DFT results

tetragonal Sc4ZrIr5 (P4/mmm, tetragonal); r2SCAN; formation energy from the elements: -1.07 eV/atom
CaF2-type uranium dinitride; r2SCAN; formation energy from the elements: -1.56 eV/atom
triclinic KTl2MnBr6 (P-1, triclinic); r2SCAN+U+rVV10; formation energy from the elements: -1.10 eV/atom
monoclinic C9H12N2O5 (P21, monoclinic); r2SCAN+rVV10; formation energy from the elements: -0.37 eV/atom
cubic zirconium trialuminide; r2SCAN; formation energy from the elements: -0.50 eV/atom [experiment: ZrAl3 (D023 tetragonal (tI16), I4/mmm): formation enthalpy -206.4 kJ/mol (298 K, solution calorimetry in liquid Al)]
tetragonal ThSbNSe2 (P4/nmm, tetragonal); r2SCAN+rVV10; formation energy from the elements: -1.27 eV/atom
monoclinic Cs4Ag2VPS8 (C2, monoclinic); HSE06; formation energy from the elements: -0.98 eV/atom
Cu2CdSnSe2S2 (C2); HSE06; formation energy from the elements: -0.52 eV/atom
K6Cd3O (C2/m); r2SCAN; formation energy from the elements: -0.35 eV/atom
YLF (yttrium lithium fluoride); r2SCAN; formation energy from the elements: -4.06 eV/atom
monoclinic CoCuAl4 (C2/m, monoclinic); MACE-MPA-0 (machine-learned potential); formation energy from the elements: -0.22 eV/atom
tetragonal Mg2Ag2AsP (P4/nmm, tetragonal), 4 + 4 superlattice; HSE06; formation energy from the elements: -0.35 eV/atom
tetragonal ZrGeTe (P4/nmm, tetragonal); rev-vdW-DF2; formation energy from the elements: -0.83 eV/atom
Ca2MnZrO6 (P21/c); r2SCAN+U; formation energy from the elements: -3.12 eV/atom
Cd3Ga3Sb3SeS2 (Cm); MACE-MPA-0 (machine-learned potential); formation energy from the elements: -0.39 eV/atom
tetragonal MgCu2SiSe4 (I-42m, tetragonal); GAM (remark: doubtful: it includes the strain energy of another functional's geometry); formation energy from the elements: -0.31 eV/atom
hexagonal Ca2MgIn6 (P6/mmm, hexagonal); r2SCAN; formation energy from the elements: -0.34 eV/atom
orthorhombic Cd2(SeO3)F2 (Pnma, orthorhombic); r2SCAN; formation energy from the elements: -1.65 eV/atom
ZrVPt4Ga2 (P-3m1), 2 + 2 superlattice; HSE06 (remark: doubtful: it includes the strain energy of another functional's geometry); formation energy from the elements: -0.86 eV/atom
trigonal Ba4Ir2O9 (P-3m1, trigonal); r2SCAN; formation energy from the elements: -2.08 eV/atom
tetragonal KReClF5 (I4mm, tetragonal); r2SCAN; formation energy from the elements: -2.33 eV/atom
monoclinic SrNa2SiS3Se (Cm, monoclinic); rev-vdW-DF2 (remark: doubtful: it includes the strain energy of another functional's geometry); formation energy from the elements: -1.35 eV/atom
CaAg2SiS4 (I222); r2SCAN; formation energy from the elements: -0.97 eV/atom
β-mercury sulfide (F-43m, cubic); PET-OMat-S (machine-learned potential); formation energy from the elements: -0.12 eV/atom [experiment: formation enthalpy -53.6 kJ/mol (black, cubic)]